Q: What does DFT-r2SCAN give for CaLaIrCu in Amm2?
A: The resistivity at 300 K is 26.6 μΩ cm.

Task: estimate the DFT-r2SCAN result for monoclinic Y4Mg3Cu2 in No. 12.
Answer: states at the Fermi level 0.67 per eV per atom

Q: What does HSE06+D3 give for monoclinic TiSe2I2 in No. 12 (same cell size and shape as ZrSe2I2)?
A: The lowest optical phonon at the zone centre (negative if imaginary) is 42.71 cm⁻¹.

Task: estimate the r²SCAN+rVV10 result for orthorhombic CsErCdTe3 in No. 63 (at a temperature of 300 K).
Answer: lattice thermal conductivity (a) 1.6 W/(m K), lattice thermal conductivity (b) 0.47 W/(m K) and lattice thermal conductivity (c) 1.2 W/(m K)

Q: What does DFT-r2SCAN give for rhombohedral Y2SeF4 in No. 166?
A: The field gradient Vzz (Y) is 2.33 ×10²¹ V/m², the field gradient's asymmetry (Y) is 0.00, the field gradient Vzz (Se) is -0.47 ×10²¹ V/m² and the field gradient's asymmetry (Se) is 0.00.

Task: estimate the DD-RSH-CAM result for trigonal PbTiAs2O8 in No. 147 (same cell size and shape as BaTiAs2O8).
Answer: calculated smallest direct gap 5.814 eV and median energy of the optical transitions 9.433 eV

Q: What does r²SCAN with HSE06's shift give for amorphous Ge32Sb15Te53 (remark: a learned potential made the glass)?
A: The refractive index at 1550 nm is 4.809.

Task: estimate the DFT-r2SCAN result for tetragonal RuIrPdPt in No. 99 (remark: metallic, and in good metals electrons carry most of the heat).
Answer: bulk over shear modulus 2.03, longitudinal sound speed 5.21 km/s, transverse sound speed 2.84 km/s, mean sound speed 3.17 km/s, Debye temperature 387 K and minimum lattice thermal conductivity 1.0 W/(m K)

Q: What does DFT-r2SCAN give for the orthorhombic InMnF3(100) surface in No. 40 (d_slab = 8.1 Å) (remark: not the ground state)?
A: The magnetic moment is 1.00 μB/atom.

Task: estimate the DFT-r2SCAN result for cubic Ba3SrZr2Re2O12 in No. 224.
Answer: largest atomic moment 1.32 μB, magnetisation 0.00 T and lead of parallel spins over the best other order -125 meV per magnetic atom

Task: estimate the r²SCAN+rVV10 result for monoclinic RuIrSb6 in No. 12.
Answer: mean Bader charge (Ru) -0.50 e, mean Bader charge (Ir) -0.89 e and mean Bader charge (Sb) 0.23 e

Q: What does DFT-r2SCAN give for orthorhombic La2OS2 in No. 36 (remark: without LO-TO splitting)?
A: The highest zone-center phonon is 391 cm-1.

Task: estimate the r²SCAN+rVV10 result for orthorhombic Li3SbSe3 in No. 33.
Answer: density 4.07 g/cm³, energy above competing phases 10 meV/atom and cohesive energy 3.26 eV/atom

Task: estimate the r²SCAN+U result for triclinic CaLa2FeO6 in No. 2.
Answer: mean Bader basin volume (Ca) 10.3 Å³, mean Bader basin volume (La) 18.4 Å³, mean Bader basin volume (Fe) 6.6 Å³ and mean Bader basin volume (O) 12.5 Å³

Q: What does DFT-r2SCAN give for trigonal BaZnMo2O8 in No. 164?
A: The bulk modulus is 64 GPa.

Task: estimate the r²SCAN+rVV10 result for LiAlI4 in I-4.
Answer: hole mass (in the ab plane) 3.4 m_e and hole mass (along c) 2.0 m_e

Q: What does PET-OMAD-S (machine-learned potential) give for monoclinic Cd6SnS3Se4 in No. 8 (under biaxial strain of -2% in the (001) plane)?
A: The volume is 21.3 Å³/atom.

Q: What does r²SCAN + SOC give for hole carriers in rhombohedral MgPtF6 in No. 148 (remark: The holes are so heavy that they may hop rather than move in bands, which the calculation assumes)?
A: The Seebeck coefficient at 900 K (doping 1e+18 per cm³) is 860 μV/K, the Seebeck coefficient at 900 K (doping 1e+19 per cm³) is 662 μV/K, the Seebeck coefficient at 900 K (doping 1e+20 per cm³) is 463 μV/K and the Seebeck coefficient at 900 K (doping 1e+21 per cm³) is 261 μV/K.

Q: What does DFT-HSE06 give for the (100) surface of Hf5In2 in C2/m (18.9 Å film) (remark: doubtful: it includes the strain energy of another functional's geometry)?
A: The surface energy is 1.98 J/m2.

Q: What does r²SCAN+rVV10 give for InGeSe in R-3m (at 600 K)?
A: The frequency below which heat is carried in 100 nm grains (50%) is 54 cm-1 and the frequency below which heat is carried in 100 nm grains (90%) is 109 cm-1.

Task: estimate the DFT-r2SCAN result for cubic CaAu7 in No. 225.
Answer: colour CIELAB (L*) 86, colour CIELAB (a*) 3, colour CIELAB (b*) 9 and colour CIELAB (C*) 9

Task: estimate the DFT-r2SCAN result for amorphous La44Ti35Hf21 oxide (remark: a learned potential made the glass).
Answer: static dielectric constant 21.9

Task: estimate the r²SCAN+rVV10 with HSE06 band edges result for the Sb2Se3 (100) [Pnma]/LaInO3 (100) [Pnma] heterojunction.
Answer: valence offset (film less substrate) 1.70 eV and conduction offset (film less substrate) -1.31 eV

Q: What does MACE-MPA-0 (machine-learned potential) give for rhombohedral Au2AgZn in No. 166 (remark: without LO-TO splitting)?
A: The highest zone-center phonon is 173 cm-1.

Task: estimate the TM result for cubic VCo in No. 221 (same cell size and shape as VRu).
Answer: density of states within about 0.2 eV of the Fermi level 0.671 states/eV per atom, mean Fermi velocity 2.604 10⁵ m/s, spin polarisation near the Fermi level 67.71 % and largest spin moment on one atom 1.449 μB

Q: What does r²SCAN+rVV10 give for the Rb2HgO2 (001) [I4/mmm]/CaSe (100) [Fm-3m] interface?
A: The work of separation is 0.494 J/m², the shortest distance across is 2.64 Å and the interface dipole is -3.75 eV.

Q: What does DFT-r2SCAN give for orthorhombic LaRu2Si in No. 63?
A: The volume is 19.0 Å³/atom.

Task: estimate the r²SCAN+rVV10 result for the Ta2Se3 (10-1) [P2_1/m]/SrCaSi (100) [Pnma] interface (remark: this method failed a lab check: work of separation).
Answer: work of separation 0.78 J/m²

Task: estimate the a hybrid's calculation of manganese's light (HSE06 ΔSCF on r²SCAN+U's structure, scaled to measurement) result for MgMoTeO6 in P21212.
Answer: energy of Mn²⁺'s emission 1.887 eV

Q: What does DFT-r2SCAN give for orthorhombic Y2Ni2Ga in No. 71?
A: The plasma energy (a) is 5.0 eV, the plasma energy (b) is 2.7 eV and the plasma energy (c) is 3.9 eV.

Task: estimate the r²SCANh result for orthorhombic LaYO3 in No. 62.
Answer: static dielectric constant 37.1
In experiments on LaYO3 (Pnma), the static permittivity is 29 (film, La2O3 and Y2O3 combined 1:1).

Task: estimate the DFT-r2SCAN result for monoclinic La4PtO7 in No. 12.
Answer: energy above hull 14 meV/atom, cohesive energy 6.63 eV/atom, density 7.67 g/cm³ and formation energy with spin-orbit coupling -3.187 eV/atom